{"formula": "orthorhombic SmBaGe2", "sg": "Cmcm", "xc": "PET-OMat-S (machine-learned potential)", "frequency of the lowest Γ-point optical mode (negative values denote imaginary frequencies) [1/cm]": 54.46}
{"formula": "rhombohedral In4HgAs4Te", "sg": "R3m", "xc": "r2SCAN meta-GGA", "frequency of the lowest Γ-point optical mode (negative values denote imaginary frequencies) [1/cm]": 18.80}
{"formula": "trigonal Rh9V2Ti", "sg": "P-3m1", "xc": "r2SCAN meta-GGA", "frequency of the lowest Γ-point optical mode (negative values denote imaginary frequencies) [1/cm]": 98.28}
{"formula": "Na2CrO4", "sg": "R-3", "xc": "r2SCAN meta-GGA", "frequency of the lowest Γ-point optical mode (negative values denote imaginary frequencies) [1/cm]": 49.24, "mean clamped-ion dielectric constant": 2.555, "n_avg (long-wavelength limit, mean over directions)": 1.598, "refractive index difference n_e − n_o": 0.003, "measured": "Na2CrO4 (Cmcm): refractive index = 1.788 (powder, at 589 nm, greatest principal value, grain immersion in white light)"}
{"formula": "rhombohedral BiMg2N", "sg": "R-3m", "xc": "HSE06 hybrid DFT", "frequency of the lowest Γ-point optical mode (negative values denote imaginary frequencies) [1/cm]": 44.58}
{"formula": "cubic GaZnCoCu", "sg": "F-43m", "xc": "HSE06 hybrid DFT", "frequency of the lowest Γ-point optical mode (negative values denote imaginary frequencies) [1/cm]": 156.8}
{"formula": "orthorhombic CdHfO3 (cadmium hafnate)", "sg": "Cmcm", "xc": "MACE-MPA-0 (machine-learned potential)", "frequency of the lowest Γ-point optical mode (negative values denote imaginary frequencies) [1/cm]": 49.82}
{"formula": "Mo4GeSn3", "sg": "P-43m", "xc": "r2SCAN meta-GGA", "frequency of the lowest Γ-point optical mode (negative values denote imaginary frequencies) [1/cm]": -38.16}
{"formula": "tetragonal RhTa", "sg": "P4/mmm", "case": "same cell size and shape as VRh", "xc": "HSE12", "frequency of the lowest Γ-point optical mode (negative values denote imaginary frequencies) [1/cm]": 202.0}
{"formula": "rhombohedral In7N3Sb4", "sg": "R3", "xc": "HSE06 hybrid DFT", "frequency of the lowest Γ-point optical mode (negative values denote imaginary frequencies) [1/cm]": 48.13}
{"formula": "tetragonal Al2CuAgTe4", "sg": "I-4", "case": "(100) in-plane biaxial strain of +3%, no out-of-plane cell relaxation", "xc": "DFT (PBEsol)", "frequency of the lowest Γ-point optical mode (negative values denote imaginary frequencies) [1/cm]": 48.11}
{"formula": "cubic InEu3O", "sg": "Pm-3m", "xc": "HSE06 hybrid DFT", "frequency of the lowest Γ-point optical mode (negative values denote imaginary frequencies) [1/cm]": 62.94}
{"formula": "rhombohedral Sc2SiGeSe6", "sg": "R3", "case": "biaxially strained by -4.5% in the (0001) plane", "xc": "MACE-MPA-0+D3(BJ) (machine-learned potential)", "frequency of the lowest Γ-point optical mode (negative values denote imaginary frequencies) [1/cm]": 90.14}
{"formula": "La4Pd3O8", "sg": "I4/mmm", "case": "-0.8% biaxial strain in the (001) plane", "xc": "r2SCAN meta-GGA", "frequency of the lowest Γ-point optical mode (negative values denote imaginary frequencies) [1/cm]": 28.00}
{"formula": "orthorhombic SiC (silicon carbide)", "sg": "Cmmm", "case": "biaxially strained by -0.8% in the (001) plane", "xc": "rev-vdW-DF2", "frequency of the lowest Γ-point optical mode (negative values denote imaginary frequencies) [1/cm]": 239.5}
{"formula": "cubic RuMoW2", "sg": "Fm-3m", "case": "same cell size and shape as Nb2MoRu", "xc": "HSE06 hybrid DFT", "frequency of the lowest Γ-point optical mode (negative values denote imaginary frequencies) [1/cm]": -122.0}
{"formula": "LaZrSbO6", "sg": "P312", "xc": "DFT (PBEsol)", "frequency of the lowest Γ-point optical mode (negative values denote imaginary frequencies) [1/cm]": 90.54, "mean clamped-ion dielectric constant": 4.268, "n_avg (long-wavelength limit, mean over directions)": 2.066, "refractive index difference n_e − n_o": -0.158}
{"formula": "Y5GaN6", "sg": "P2/m", "xc": "DFT (PBEsol)", "frequency of the lowest Γ-point optical mode (negative values denote imaginary frequencies) [1/cm]": -100.2}
{"formula": "trigonal MgO (magnesium oxide)", "sg": "P3m1", "xc": "DFT (PBEsol)", "frequency of the lowest Γ-point optical mode (negative values denote imaginary frequencies) [1/cm]": 84.03, "lattice thermal conductivity at 300 K, averaged over x, y and z [W m⁻¹ K⁻¹]": 66.59, "κ_L (⊥ c, 300 K) [W m⁻¹ K⁻¹]": 74.74, "mean phonon thermal conductivity κ_ph at 300 K, excluding phonon-isotope scattering [W m⁻¹ K⁻¹]": 73.18, "measured": "MgO (Fm-3m): thermal conductivity = 36 W/(m K) (filler material), thermal conductivity = 38 W/(m K) (ceramic, 298 K)"}
{"formula": "BaSi2", "sg": "P4332", "xc": "PET-OMat-S (machine-learned potential)", "frequency of the lowest Γ-point optical mode (negative values denote imaginary frequencies) [1/cm]": 53.45}
{"formula": "orthorhombic Hg2Cd2S3Se", "sg": "Amm2", "xc": "Stillinger-Weber (force field)", "frequency of the lowest Γ-point optical mode (negative values denote imaginary frequencies) [1/cm]": 62.32}
{"formula": "tetragonal Pb3GaHf2", "sg": "P-4m2", "case": "3 GPa", "xc": "DFT (PBEsol)", "frequency of the lowest Γ-point optical mode (negative values denote imaginary frequencies) [1/cm]": 28.46}
{"formula": "cubic TlY3", "sg": "Pm-3m", "case": "(111) in-plane biaxial strain of +1.5%, no out-of-plane cell relaxation", "xc": "DFT-LDA", "frequency of the lowest Γ-point optical mode (negative values denote imaginary frequencies) [1/cm]": 80.16}
{"formula": "trigonal RhNaS2", "sg": "P-3m1", "case": "+2% axial strain in the [11-20] direction", "xc": "DFT (PBEsol)", "frequency of the lowest Γ-point optical mode (negative values denote imaginary frequencies) [1/cm]": 121.3}